First-principles data

r2SCAN run on NbRuV (space group P4/nmm, No. 129) finished: CIELAB lightness L* = 82, colour parameter a* = -2, CIE 1976 b* coordinate = -2, chroma C* = 3
r2SCAN run on Pb4Y3BiO14 (space group R-3m) finished: conduction-band effective mass = 0.59 m_e
r2SCAN run on MgSc4Y5 (space group P4/mmm, No. 123), (101) surface plane, 10.2 Å slab (remark: doubtful: it includes the strain energy of another functional's geometry) finished: surface energy per unit area = 1.10 J m⁻²
r2SCAN run on Na2ZnSiO4 (sodium zinc orthosilicate) (space group Pc, No. 7) finished: optical dielectric constant = 2.63, ionic permittivity = 3.18, index of refraction = 1.62, birefringence magnitude = 0.021, reflectance in the transparent region below the gap = 0.056, electronic polarizability volume = 8.39 Å³ per formula unit
r2SCAN run on Au3HfPd4 (space group I4/mmm, No. 139) finished: rigidity modulus = 47.5 GPa, modulus of elasticity = 130 GPa, Poisson coefficient = 0.37, D_calc = 15.1 g/cc, bulk modulus B = 170 GPa, elastic anisotropy (universal index) = 0.38
r2SCAN run on L21 Ag2InSc, (100) surface plane, terminated by 2 Ag over ScIn finished: work function φ = 4.15 eV
vdW-DF2 run on Ge3Se2Te (space group P21/m, No. 11) (remark: doubtful: it includes the strain energy of another functional's geometry) finished: ΔH_f = -0.05 eV per atom
r2SCAN run on Co4Mn2Zn3 (space group P-3m1, No. 164) finished: ρ × λ (worst axis) = 12.4 ×10⁻¹⁶ Ω m², current spin polarization = 67 %
r2SCAN+U+rVV10 run on I3Mn3O9Sb5 (space group P-1, No. 2) finished: distance to the convex hull = 0.0 meV atom⁻¹, D_calc = 5.34 g/cc, spin-orbit-corrected formation energy per atom = -1.460 eV per atom
MS-B86bl run on C2La3 (space group P-3m1, No. 164) finished: ΔH_f = -0.14 eV per atom
r2SCAN run on Ir4La2Sb3Zn (space group P-4m2, No. 115) finished: DOS at E_F with SOC = 0.44 per eV per atom
r2SCAN run on LaPd2Y (space group P21/m, No. 11) finished: volume = 23.9 Å^3/atom
r2SCAN run on Cu2IrSr (space group R-3m, No. 166) finished: ΔH_f = -0.11 eV per atom
r2SCAN run on Sc3Ru2Pd (space group P4/mmm) finished: ε_2^inter(3 eV) = 13, ε_2^inter(5 eV) = 12
r2SCAN+rVV10 run on C2H3KS3 (space group P21/c) finished: first moment of the normalized potassium partial phonon density of states = 109 cm-1, first moment of the normalized carbon partial phonon density of states = 669 cm-1, first moment of the normalized hydrogen partial phonon density of states = 1594 cm-1, first moment of the normalized sulfur partial phonon density of states = 249 cm-1
r2SCAN run on NbSeZr (space group P4/nmm, No. 129) finished: volume = 20.8 Å^3/atom
r2SCAN run on beta-silicon nitride (space group P63/m, No. 176), P–C complex (PSi–CN) (remark: some electrons of C_N–P_Si(-4) may be the host's own; C_N–P_Si(-4) may not be converged) finished: metastable transition level (4−/3−) above E_v = 4.71 eV
LDA run on Fe5Pd7 (space group C2/m) finished: DOS within ~0.4 eV of E_F = 0.878 states/eV per atom, spin polarisation of the electronic states near the Fermi level = -57.28 %, largest local magnetic moment (spin contribution) = 3.183 μ_B
r2SCAN run on pirquitasite (silver zinc tin sulfide) (space group I-4, No. 82) finished: lowest zone-centre optic mode frequency (negative when imaginary) = 32.26 cm-1
HSE06 run on Ni4Sb4TiZr2 (space group Pm, No. 6) finished: theoretical electronic band gap = 0.00 eV
r2SCAN+U run on AmO15Sr4Ti5 (space group C2/m, No. 12) finished: volume magnetization μ_0M = 0.27 T, Fermi-level spin polarization = 71 %
r2SCAN and r2SCAN+rVV10 run on Cu3NbTe3S (space group R3m) finished: optical dielectric constant = 8.71, ionic permittivity = 0.32, index of refraction = 2.95, birefringence magnitude = 0.165, reflectance in the transparent region below the gap = 0.244, electronic polarizability volume = 33.5 Å³ per formula unit
r2SCAN+U run on CaCrO6Si2 (space group Pbca, No. 61) finished: distance to the convex hull = 101 meV atom⁻¹, D_calc = 3.28 g/cc
r2SCAN+rVV10 run on gamma-InSe (space group R3m), at 300 K finished: median mean free path of heat carriers = 79 nm, median phonon group velocity (heat-carrying modes) = 1.6 km/s, median τ of heat-carrying phonons = 44 ps
SOGGA11 run on ordered InAs0.5Sb0.5 (space group R-3m, No. 166) finished: DOS within ~0.2 eV of E_F = 0.498 states/eV per atom, ⟨v_F⟩ = 7.725 10⁵ m/s
PBEsol run on RbYO2 (space group P63/mmc), at 10 GPa finished: G_H = 62.95 GPa, isotropic Young's modulus in the Voigt–Reuss–Hill (VRH) scheme = 162.8 GPa, elastic stiffness constant C11 = 240.8 GPa, elastic stiffness constant C12 = 94.02 GPa, elastic stiffness constant C13 = 77.19 GPa
r2SCAN run on CuInHfS3 (space group Cmcm) finished: distance to the convex hull = 41 meV atom⁻¹, cohesive energy = 4.68 eV per atom, D_calc = 5.98 g/cc, spin-orbit-corrected formation energy per atom = -1.092 eV per atom
rev-vdW-DF2 run on ordered GeSe0.5Te0.5 (space group R3m, No. 160) finished: unit-cell parameter a = 3.985 Å, length of lattice vector c = 23.34 Å, D_calc = 5.459 g/cc, nearest-neighbor distance averaged over all atoms = 2.717 Å, distance from tellurium to the closest atom in its first coordination shell = 2.792 Å, longest Te–X distance (X = first-shell neighbor) = 2.792 Å
r2SCAN run on La3P2Rh7 (space group Cmmm, No. 65) finished: C44 = 46.3 GPa, C55 = 71.3 GPa, C66 = 56.5 GPa
r2SCAN run on a-Zr-Fe (33.3 at.% Fe, balance Zr) (remark: a learned potential made the glass; this method failed its lab check) finished: vibrational thermal conductivity κ_vib (300 K) = 0.63 W/mK
r2SCAN with spin–orbit coupling run on HfZr2Ni4Sb4 (space group I-42m) (remark: The undoped crystal's own electrons and holes change the coefficient by 10 μV/K or more up to 10¹⁸ per cm³ at 600 K and up to 10¹⁹ at 900 K, and the second set's often at heavier doping and lower temperature too. Those values, of which some even have their sign reversed, hang on the gap, and on giving electrons and holes the same relaxation time. HSE06 gives these bands a gap of 0.82 eV) finished: n_i at 600 K = 1.7e+17 cm⁻³, n_i at 900 K = 4.2e+18 cm⁻³
r2SCAN run on LaTaO4 (lanthanum tantalate) (space group P21/c, No. 14) finished: volume = 13.7 Å^3/atom; vs experimental value: LaTaO4 (Cmc21): volume = 13.61 Å³/atom (diffraction)